Simulation summary

1. Sc2PdSi (Amm2): r2SCAN 400–700 nm absorption cross section per volume of a sphere in water in the small-particle limit 18 μm²/μm³, 700–1350 nm absorption cross section per volume of a sphere in water in the small-particle limit 5.4 μm²/μm³
2. monoclinic Fe2IrNi8 (C2/m): r2SCAN elastic shear modulus 100 GPa, Young's modulus E 261 GPa, Poisson's coefficient ν 0.30, ρ_calc 10.4 g cm⁻³, inverse volume compressibility 221 GPa, Ranganathan–Ostoja-Starzewski anisotropy index 1.1
3. tetragonal BiCu3Se4 (I-42m): LDA density of states within about 0.2 eV of the Fermi energy 0.557 states/eV per atom
4. monoclinic S5TeZn6 (Cm), -1% [010] uniaxial strain: Stillinger-Weber (force field) cell volume per atom 21 Å³ per atom
5. rhombohedral CoGe2PtSi2 (R-3m): r2SCAN phonon resistivity ρ_ph perpendicular to c at room temperature 18.45 μΩ-cm, ρ_c (phonon-limited, 300 K) 29.73 μΩ-cm, electron-phonon coupling constant λ 0.425, electron MFP at room temperature 8.888 nm
6. tetragonal Nb2Pt (I4/mcm), ε_biax = -0.8% in the (001) plane: HSE06 wavenumber of the lowest-lying optical phonon at the Brillouin zone centre (negative if imaginary) 99.07 cm-1
7. Ca8AgGa2 (C2/m): r2SCAN bulk modulus B_0 26 GPa
8. 4H-SZn, under 7.5 GPa: r2SCAN cell volume per atom 18 Å³ per atom; vs lab value: SZn (4-layer polytype, P63mc) at ambient pressure: volume = 19.81 Å³/atom (diffraction)
9. orthorhombic AlAs3Ga3P (Pmm2), ε_biax = +0.5% in the (001) plane: mBEEF (remark: doubtful: the cell may not be fully relaxed) cell volume per atom 22 Å³ per atom
10. orthorhombic NpPb2S4 (Pbam): r2SCAN+rVV10 m_h* along a 0.37 mₑ, hole effective mass along [001] 0.49 mₑ, hole eff. mass (b direction) 0.90 mₑ
11. hexagonal Rh (P6_3/mmc): r2SCAN interband contribution to ε_2 at 3 eV 15, interband contribution to ε_2 at 5 eV 4.2
12. Na3Pb2PaSe6 (C2/m): r2SCAN+rVV10 calculated direct band gap with SOC 1.30 eV
13. monoclinic HfNi (P2_1/m): BEEF-vdW wavenumber of the lowest-lying optical phonon at the Brillouin zone centre (negative if imaginary) 91.27 cm-1
14. orthorhombic HfMoO8TiZr (P222), -0.8% [010] uniaxial strain: MACE-MPA-0+D3(BJ) (machine-learned potential) strain energy per atom 0.651 meV/atom, uniaxial stress (tension positive) -2.437 GPa
15. Ba2Mg(BO3)2 (R-3m), Be on B's site: r2SCAN with HSE06 band edges (remark: further charges may be stable) unpaired electron number in the q = 0 state 1, unpaired electron number in the q = -1 state 0.00
16. non-crystalline Si42.86N57.14: r2SCAN+rVV10 (remark: a learned potential made the glass) density d 3.06 g cm⁻³